{"compound": "C18H12N6NiS4", "space_group": "P-1", "method": "r2SCAN+rVV10", "energy above hull (E_hull) [meV/atom]": 286, "E_coh [eV atom⁻¹]": 5.10, "theoretical density [g/cc]": 1.66}
{"compound": "Pu3 Rb4 Se8 Th1", "space_group": "R-3m, no. 166", "method": "r2SCAN+rVV10", "electric field gradient V_zz at Th [×10²¹ V/m²]": 9.88, "thorium electric field gradient (EFG) asymmetry parameter": 0.00, "magnitude of the Th quadrupole coupling constant [MHz]": 743, "highest-frequency Th NQR line [MHz]": 223}
{"compound": "rutile hafnium oxide", "space_group": "P4_2/mnm, no. 136", "system": "V_Hf^0 center, in the hafnium-rich limit", "method": "DFT-r2SCAN", "energy of formation [eV]": 17.31}
{"compound": "titanium monosilicide", "space_group": "Cmmm, no. 65", "method": "DFT-r2SCAN", "average volume per atom [Å³/atom]": 14.4}
{"compound": "Co2 Ga8 Mn1", "space_group": "Cmmm, no. 65", "method": "DFT-r2SCAN", "average volume per atom [Å³/atom]": 16.2}
{"compound": "LaIrIn2", "space_group": "Cmcm", "method": "DFT-r2SCAN", "PDOS(E_F) of lanthanum 5d orbitals per eV per atom of La": 0.57, "PDOS(E_F) of lanthanum 4f orbitals per eV per atom of La": 0.071, "PDOS(E_F) of iridium 5d orbitals per eV per atom of Ir": 0.31, "PDOS(E_F) of indium 5s orbitals per eV per atom of In": 0.055, "PDOS(E_F) of indium 5p orbitals per eV per atom of In": 0.30}
{"compound": "NaZn4P3", "space_group": "R-3m", "method": "r2SCAN shifted to the HSE06 gap", "calculated absorption threshold measured from the band-gap energy [eV]": 1.02, "absorption threshold for vertical transitions at α = 10 μm⁻¹ [eV]": 2.43, "589 nm absorption coefficient due to k-conserving transitions [per μm]": 0.45, "ideal solar cell efficiency for a 0.5 μm thick absorber with direct absorption only [%]": 11.8}
{"compound": "Ba8 Ca7 Gd1 Mo7 O48 Sr8 Ta1", "space_group": "P1, no. 1", "method": "DFT-r2SCAN", "average volume per atom [Å³/atom]": 14.4}
{"compound": "Na1 O4 Rh1 Zr1", "space_group": "Imma, no. 74", "system": "Rh_Zr center, in the growth regime where the defect forms most readily", "method": "r2SCAN with HSE06 band edges", "remark": "further charges may be stable; Its formation energy is below zero at every Fermi level, so either the crystal takes up this defect in bulk, or a competing phase that would limit it isn't listed", "charge-state -1 formation energy (E_F at the VB maximum) [eV]": 0.96, "charge-state -2 formation energy (E_F at the VB maximum) [eV]": 3.38}
{"compound": "LaGaO3(100) covered by AlAs(110)", "method": "r2SCAN+rVV10 with HSE06 band edges", "valence band discontinuity ΔE_v (positive if higher in AlAs) [eV]": 3.81, "conduction band discontinuity ΔE_c (positive if higher in AlAs) [eV]": 0.29}
{"compound": "C7H5Cl6OSb", "space_group": "P2_1/m, no. 11", "system": "121Sb Mössbauer resonance", "method": "r2SCAN+rVV10", "antimony isomer shift referenced to InSb [mm/s]": 4.72, "Sb Mössbauer quadrupole coupling constant e²qQ [mm/s]": -5.46, "electric field gradient V_zz at Sb [×10²¹ V/m²]": 12.4, "antimony electric field gradient (EFG) asymmetry parameter": 0.01}
{"compound": "La0.41Si0.4Zr0.19O1.795 glass", "method": "r2SCAN+rVV10", "remark": "a learned potential made the glass", "average La Born effective charge Z* [e]": 4.11, "average O Born effective charge Z* [e]": -2.18, "average Si Born effective charge Z* [e]": 3.27, "average Zr Born effective charge Z* [e]": 4.79}
{"compound": "Fe4O3F5", "space_group": "Cmcm", "method": "r2SCAN+U shifted to the HSE06 gap", "calculated absorption threshold measured from the band-gap energy [eV]": 0.04, "absorption threshold for vertical transitions at α = 10 μm⁻¹ [eV]": 1.62, "589 nm absorption coefficient due to k-conserving transitions [per μm]": 0.22, "ideal solar cell efficiency for a 0.5 μm thick absorber with direct absorption only [%]": 14.2}
{"compound": "Bi1 Cu1 S4 Sn1", "space_group": "Imma, no. 74", "system": "holes", "method": "r2SCAN + SOC", "remark": "The undoped crystal's own electrons and holes change the coefficient by 10 μV/K or more up to 10²⁰ per cm³ at 300 K, up to 10²⁰ at 600 K and up to 10²¹ at 900 K, and the second set's often at heavier doping and lower temperature too. Those values, of which some even have their sign reversed, hang on the overlap, and on giving electrons and holes the same relaxation time. r2SCAN can close a real gap. HSE06 gives these bands a gap of 0.29 eV", "Seebeck coefficient at 900 K and a carrier concentration of 1e+18 cm⁻³ [uV/K]": -55, "Seebeck coefficient at 900 K and a carrier concentration of 1e+19 cm⁻³ [uV/K]": -52, "Seebeck coefficient at 900 K and a carrier concentration of 1e+20 cm⁻³ [uV/K]": -15, "Seebeck coefficient at 900 K and a carrier concentration of 1e+21 cm⁻³ [uV/K]": 110}
{"compound": "Cl6 Hf1 Zn1", "space_group": "P-31c, no. 163", "method": "r2SCAN+rVV10", "average volume per atom [Å³/atom]": 24.6}
{"compound": "N2 Ta1 Ti1", "space_group": "P6_3/mmc, no. 194", "method": "DFT-r2SCAN", "spin polarization of the current (negative for minority spin) [%]": 12, "lowest plasma frequency ω_p along any direction [eV]": 3.91, "highest Drude plasma frequency along any direction [eV]": 4.85, "ρλ [10⁻¹⁶ Ω m²]": 11.1, "ρ_0λ along the optimal transport axis [10⁻¹⁶ Ω m²]": 8.4, "ρλ figure of merit along the least favorable axis [10⁻¹⁶ Ω m²]": 13.3}
{"compound": "CsSnSe3", "space_group": "P-1", "method": "r2SCAN+rVV10", "Pugh ratio (K/G)": 2.14, "longitudinal speed of sound [km/s]": 2.41, "S-wave velocity V_S [km/s]": 1.29, "mean sound speed [km/s]": 1.44, "Debye characteristic temperature [K]": 133, "lower limit of lattice thermal conductivity [W/(m K)]": 0.27}
{"compound": "Cd1 Te2 Zn1", "space_group": "R3m, no. 160", "system": "temperature: 300 K", "observed": "Cd0.5Zn0.5Te (alloy, F-43m): thermal conductivity = 2.473 W/(m K) (295 K, photopyroelectric diffusivity and effusivity)", "method": "r2SCAN+rVV10", "lattice thermal conductivity along the a axis [W/(m K)]": 5.3, "lattice thermal conductivity κ_l in the b direction [W/(m K)]": 5.3, "lattice thermal conductivity along the c axis [W/(m K)]": 4.9}
{"compound": "AgHgTeI", "space_group": "R3m", "method": "r2SCAN+rVV10", "m_e* [m_0]": 0.05}
{"compound": "Ta2 Te6 W1", "space_group": "C2/m, no. 12", "method": "r2SCAN+rVV10", "remark": "metallic, and in good metals electrons carry most of the heat", "Pugh ratio (K/G)": 1.61, "longitudinal speed of sound [km/s]": 2.81, "S-wave velocity V_S [km/s]": 1.64, "mean sound speed [km/s]": 1.82, "Debye characteristic temperature [K]": 181, "lower limit of lattice thermal conductivity [W/(m K)]": 0.38}
{"compound": "NdSb(100) deposited on Ba2ZrO4(001)", "method": "r2SCAN+rVV10", "remark": "this method failed a lab check: work of separation", "work of separation (WoS) [J m-2]": 0.61}
{"compound": "Al1 Ba2 Sb1 Te5", "space_group": "Pnma, no. 62", "method": "r2SCAN+rVV10 shifted to the HSE06 gap", "refractive index at 589 nm for light polarized along a": 3.52, "refractive index n along [010] at λ = 589 nm": 3.78, "refractive index for 589 nm light polarised parallel to the c-axis": 3.54}
{"compound": "Ca2 O4 V1", "system": "(010) thin film, film thickness ~14 Å, plane indexed on the ordered lattice, Mg replacing the outermost Ca atoms", "method": "DFT-HSE06", "IP [eV]": 6.02}
{"compound": "Cu1 Ga1 S4 Zn2", "space_group": "I-42m, no. 121", "system": "F_S center, in the growth regime where the defect forms most readily", "method": "r2SCAN with HSE06 band edges", "midgap formation energy [eV]": 1.58}
{"compound": "clinoenstatite (magnesium metasilicate)", "system": "V_Si center, Wyckoff position 4e (0.46, 0.16, 0.25), at the chemical potential limit most favorable to the defect", "method": "r2SCAN with HSE06 band edges", "remark": "further charges may be stable", "midgap formation energy [eV]": 4.90}
{"compound": "Cl3 In1 K2", "space_group": "Pmmn, no. 59", "method": "r2SCAN+rVV10 shifted to the HSE06 gap", "static index of refraction (electronic only)": 1.81, "high-frequency dielectric constant": 3.27, "589 nm refractive index": 1.87, "zero-frequency electronic birefringence Δn(0)": 0.049, "Δn(589 nm)": 0.072, "Abbe number V_d": 16}
{"compound": "Ti2InN", "space_group": "P63/mmc", "system": "+1.5% biaxial strain in the (0001) plane", "method": "PBEsol+DMFT", "largest lasting magnetic moment of any d shell in the paramagnetic regime [Bohr magnetons]": 0.119, "max. instantaneous d moment [Bohr magnetons]": 1.565, "mass enhancement m*/m": 1.215}
{"compound": "Ga1 N5 Y4", "space_group": "Imm2, no. 44", "method": "DFT-PBEsol", "min. optical phonon freq. at Γ (imag. as negative) [cm⁻¹]": 77.43, "average high-frequency dielectric constant": 6.894, "polarization-averaged long-wavelength refractive index": 2.626}
{"compound": "Fe1 Ir3 La2 P4", "space_group": "P-4m2, no. 115", "method": "DFT-r2SCAN", "DOS at the Fermi level [per eV per atom]": 0.47}
{"compound": "P63/mmc BN(0001) on Pnna BiNbO4(110)", "method": "r2SCAN+rVV10 with HSE06 band edges", "valence band discontinuity ΔE_v (positive if higher in BN) [eV]": 0.94, "conduction band discontinuity ΔE_c (positive if higher in BN) [eV]": 2.32}
{"compound": "Ag1 Al4 Cu2 Ir1", "space_group": "P3m1, no. 156", "system": "-0.8% [0001] uniaxial strain", "method": "MN12-L", "near-Fermi-level density of states (DOS, window half-width ≈ 0.2 eV) [states/eV per atom]": 0.225}
{"compound": "Ga3P4", "space_group": "P21", "system": "no spin", "method": "r2SCAN+rVV10", "theoretical density [g/cc]": 4.04, "E_coh [eV atom⁻¹]": 3.73, "electronic density of states at the Fermi level N(E_F) [per eV per atom]": 0.025}